Simulation summary

hexagonal MoSe2 (0001)/orthorhombic BaTiO3 (100) junction by r2SCAN+rVV10 with HSE06 band edges => barrier height for holes going from MoSe2 to BaTiO3 1.70 eV, barrier height for electrons going from BaTiO3 to MoSe2 -0.411 eV
CaCr2O4 (Pnma) by hybrid HSE06, Reuss's bound at 300 K => HSE06-calculated bulk modulus in the Reuss approximation at T = 300 K 186.6 GPa [measured: bulk modulus = 183 GPa (295 K, synchrotron X-ray diffraction to 16.2 GPa)]